Calculated properties

HSE06@PBE run on germanium carbide (R-3m), (0001) in-plane biaxial strain of -1.2% finished: computed E_g = 0.97 eV
G0W0 with spin-orbit coupling run on lithium indium sulfide (Cmmm) finished: computed E_g = 3.57 eV [experiment: LiInS2 (orthorhombic wurtzite-type (beta-NaFeO2 type), Pna21): band gap = 3.72 eV (single crystal, 80 K, optical absorption edge)]
GW (G0W0@PBEsol) run on AlInN2 (R-3m) finished: computed E_g = 3.17 eV [experiment: Al0.5In0.5N (alloy, wurtzite, P63mc): optical gap = 2.56 eV (film, sputtered on sapphire, degenerate n-type 10^20-10^21 cm-3, Burstein-Moss shifted)]
HSE06 run on cesium silver gold bromide Cs₂AgAuBr₆ (I4/mmm) finished: computed E_g = 0.81 eV
GW (G0W0@r2SCAN) run on rubidium samarium silver selenide RbSm₂Ag₃Se₅ (Cmcm) (remark: 4f levels left out) finished: computed E_g = 2.15 eV
r2SCAN+rVV10 run on lanthanum palladium arsenide La₂PdAs₂ (P6₃/mmc) finished: computed E_g = 0.00 eV
HSE06 run on YO₂H₂F (P-1) finished: computed E_g = 7.02 eV
rev-vdW-DF2 run on CsBrF (I4/mmm) finished: computed E_g = 2.39 eV
SCAN run on copper, at p = 3 GPa finished: computed E_g = 0.00 eV [experiment: Cu (Fm-3m) at ambient pressure: band gap = 0 eV (a metal, no gap)]
r2SCAN run on mercury(II) orthoborate (R-3c) finished: computed E_g = 3.10 eV
HSE06 run on YBr₄O₃Cl (P-1) finished: computed E_g = 2.89 eV
HSEsol run on cesium magnesium arsenide Cs₂MgAs₂ (Cmcm) finished: computed E_g = 0.86 eV
r2SCAN+D4 run on AlI₂Br (C2/m) finished: computed E_g = 3.66 eV
HSE06 run on rubidium gold bromide RbAuBr₃ (C2/m) finished: computed E_g = 0.76 eV
RPBE run on scandium indium nitride ScInN₂ (Pmmn) finished: computed E_g = 1.83 eV
HSE06 run on Cs₃GeI₃Br₂ (Cmcm) finished: computed E_g = 1.99 eV
GW (G0W0@r2SCAN) run on hafnium(IV) nitride (Pnma), start: r²SCAN finished: computed E_g = 1.97 eV [experiment: Hf3N4 (cubic Th3P4 type, I-43d): band gap = 1.8 eV (nearly direct; spectroscopy combined with theory, soft X-ray spectroscopy)]
HSE06@PBE run on In₆TeS₂Se₃, two-dimensional structure, -1.2% in-plane biaxial strain finished: computed E_g = 2.37 eV
HSE06 run on KNa2HSe2 (P63mc) finished: computed E_g = 3.04 eV
DD-r2SCANH run on Li₄NCl (R-3m) finished: computed E_g = 3.94 eV
HSEsol run on AlB₂N₂P (P3m1), (0001) in-plane biaxial strain of -1% finished: computed E_g = 0.56 eV
r2SCAN+rVV10 run on LiCO₂Br (I4/m) finished: computed E_g = 4.92 eV
PBE run on uranium vanadium nitride UVN₂ (Pnma) finished: computed E_g = 0.00 eV
rev-vdW-DF2 run on CrB-type strontium monosilicide finished: computed E_g = 0.00 eV
PBE0@PBE run on rubidium yttrium telluride RbYTe₂ (R-3m) finished: computed E_g = 2.68 eV
HSE06 run on Al₃CuAs₂Se₂ (P-4m2) finished: computed E_g = 2.03 eV
HSE06 run on GaInSeS (P-6m2) finished: computed E_g = 1.62 eV
HSE06 run on potassium manganese gold arsenide KMn₂AuAs₂ (I4mm) finished: computed E_g = 1.28 eV
r2SCAN run on cesium lutetium fluoride Cs₂LuF₅ (Amm2) finished: computed E_g = 6.04 eV
PBE0 run on anatase titania (I4₁/amd) finished: computed E_g = 4.38 eV [experiment: band gap = 3.23 eV (anatase)]
r2SCAN run on ThYCTe (R3m) finished: computed E_g = 0.00 eV
r2SCAN+rVV10 run on barium platinum nitride Ba₄PtN₂ (P2/m) finished: computed E_g = 0.00 eV